First-principles data

[G0W0 from r²SCAN, plus r²SCAN's shift by spin-orbit coupling] CdSb-type zinc monoantimonide, structure relaxed at the r²SCAN level: theoretical band gap Eg = 0.6 eV [observed: band gap 0.5 eV (orthorhombic, indirect)]
[r²SCAN+D4] MoOCl2 (C2/m): lattice parameter a = 13.010 Å, b lattice parameter = 3.757 Å, lattice parameter c = 6.527 Å, angle β between lattice vectors a and c = 105.42 degrees [observed: a = 12.721, b = 3.755, c = 6.524 Å (monoclinic NbOCl2-type layered, on the paper's own axes)]